{"formula": "4H-silicon carbide", "sg": "#186", "case": "B_C-Cl_C", "xc": "r2SCAN", "energy of the lowest-lying structure found with net charge +2 and pair distance 4.35 Å, referenced to the closest pair [eV]": 0.45, "energy of the lowest-lying structure found with net charge +2 and pair distance 4.36 Å, referenced to the closest pair [eV]": 0.43}
{"formula": "TmBiCl₆", "sg": "#5", "xc": "r2SCAN+rVV10", "volume [A^3/atom]": 30}
{"formula": "RbHg₂NpBr₈", "sg": "#2", "xc": "r2SCAN+rVV10", "interlayer distance in the bulk crystal [Å]": 6.25, "minimum interatomic separation between neighbouring layers [Å]": 3.08}
{"formula": "ordered CdS₀.₂Te₀.₈", "sg": "#160", "case": "ε_[1-100] = -1.6%, uniaxial", "xc": "CHGNet 0.3.0 (machine-learned potential)", "remark": "without LO-TO splitting", "maximum zone-center phonon frequency (no LO-TO splitting) [cm-1]": 192}
{"formula": "SrCa₁₂Ag₆", "sg": "#204", "xc": "r2SCAN", "real relative permittivity (n² − k²) at 633 nm": -9.7, "imaginary dielectric function ε_2(633 nm)": 5.7}
{"formula": "GaVO₄ (gallium vanadate)", "sg": "#12", "case": "Mg_Ga", "xc": "HSE06", "remark": "further charges may be stable", "E(+/-) - E_VBM [eV]": 0.82, "E_CBM - E(+/-) [eV]": 2.89}
{"formula": "CsKPdSi2", "sg": "P3m1", "case": "on the lattice of CsRbPdSi2", "xc": "HSE12", "calculated band gap [eV]": 1.1}
{"formula": "Ba₄AuZn₃", "sg": "#25", "xc": "r2SCAN", "bulk modulus B_0 [GPa]": 24}
{"formula": "Ba₁₀N₅ClF₄", "sg": "#166", "xc": "r2SCAN shifted to the HSE06 gap", "refractive index for 589 nm light polarised normal to the c axis": 2.43, "n (E ∥ c, λ = 589 nm)": 2.36}
{"formula": "Li₅TcO₅", "sg": "#12", "xc": "r2SCAN", "⟨V_Bader⟩(Li) [Å^3]": 3.1, "⟨V_Bader⟩(Tc) [Å^3]": 9.5, "⟨V_Bader⟩(O) [Å^3]": 15.4}
{"formula": "ordered WTa₀.₅Nb₀.₅C₂", "sg": "#47", "xc": "PBEsol", "lowest optical-branch frequency at the BZ center (negative for an imaginary mode) [cm-1]": 63.91}
{"formula": "HfOS", "sg": "P213", "case": "at 600 K", "xc": "r2SCAN", "cutoff frequency for 50% of the phonon heat transport in 100 nm grains [cm-1]": 73, "cutoff frequency for 90% of the phonon heat transport in 100 nm grains [cm-1]": 171}
{"formula": "BaCdO2", "sg": "P3121", "case": "on the lattice of BaZnO2", "xc": "PBEsol", "lowest optical-branch frequency at the BZ center (negative for an imaginary mode) [cm-1]": -38.48, "mean electronic dielectric constant ε_∞": 4.946, "n_avg (long-wavelength limit, mean over directions)": 2.224, "n_e − n_o": 0.008}
{"formula": "Cs₂AmCl₄", "sg": "#139", "xc": "r2SCAN+rVV10 shifted to the HSE06 gap", "refractive index for 589 nm light polarised normal to the c axis": 1.98, "n (E ∥ c, λ = 589 nm)": 1.75}
{"formula": "AgCuInGaTe₄", "sg": "#82", "xc": "HSE06 with spin–orbit coupling", "thermopower S (undoped, T = 600 K) [μV/K]": -470, "thermopower S (undoped, T = 900 K) [μV/K]": -295}
{"formula": "ordered NbW₀.₅Mo₀.₅", "sg": "#225", "xc": "HSE06", "volume [A^3/atom]": 17}
{"formula": "wurtzite lithium bromide", "sg": "#186", "case": "at p = 1.5 GPa", "xc": "PBEsol", "calculated band gap [eV]": 5.0, "experiment": "LiBr (Fm-3m) at ambient pressure: band gap = 7.6 eV"}
{"formula": "MnAsS4", "sg": "C2/m", "case": "at 600 K", "xc": "r2SCAN+rVV10", "median group velocity of heat-carrying phonons along the direction of highest thermal conductivity [km/s]": 3.1, "median lifetime of the phonons responsible for heat conduction along the easiest heat-flow direction [ps]": 5.9}
{"formula": "CdCN₃H₆I₃", "sg": "#9", "case": "free holes", "xc": "HSE06 with spin–orbit coupling", "thermoelectric power at 600 K and a carrier density of 1e+18 cm⁻³ [μV/K]": 683, "thermoelectric power at 600 K and a carrier density of 1e+19 cm⁻³ [μV/K]": 485, "thermoelectric power at 600 K and a carrier density of 1e+20 cm⁻³ [μV/K]": 291, "thermoelectric power at 600 K and a carrier density of 1e+21 cm⁻³ [μV/K]": 106}
{"formula": "Y₄In₅", "sg": "#193", "xc": "r2SCAN", "formation energy per atom [eV per atom]": -0.5}
{"formula": "Sc₅Bi₂Sb₂", "sg": "#64", "xc": "r2SCAN", "Sb 5s PDOS per atom integrated over occupied states": 1.6, "normalized first moment of the occupied Sb 5s projected density of states about E_F [eV]": -10.27, "Sb 5p PDOS per atom integrated over occupied states": 3.9, "normalized first moment of the occupied Sb 5p projected density of states about E_F [eV]": -3.57}
{"formula": "cubic Pt (100)/cubic ZnS (100) junction, lattice match 2", "xc": "r2SCAN+rVV10", "remark": "this method failed a lab check: work of separation", "interfacial work of separation [J/m2]": 2.58}
{"formula": "rhombohedral boron nitride", "case": "ε_[11-20] = +2%, uniaxial", "xc": "LDA", "calculated band gap [eV]": 3.8, "experiment": "unstrained BN (3-layer polytype, R3m): optical gap = 5.95 eV (8 K, micro-photoluminescence)"}
{"formula": "RbLiS", "sg": "#129", "case": "free holes", "xc": "HSE06 with spin–orbit coupling", "thermoelectric power at 600 K and a carrier density of 1e+18 cm⁻³ [μV/K]": 741, "thermoelectric power at 600 K and a carrier density of 1e+19 cm⁻³ [μV/K]": 544, "thermoelectric power at 600 K and a carrier density of 1e+20 cm⁻³ [μV/K]": 350, "thermoelectric power at 600 K and a carrier density of 1e+21 cm⁻³ [μV/K]": 181}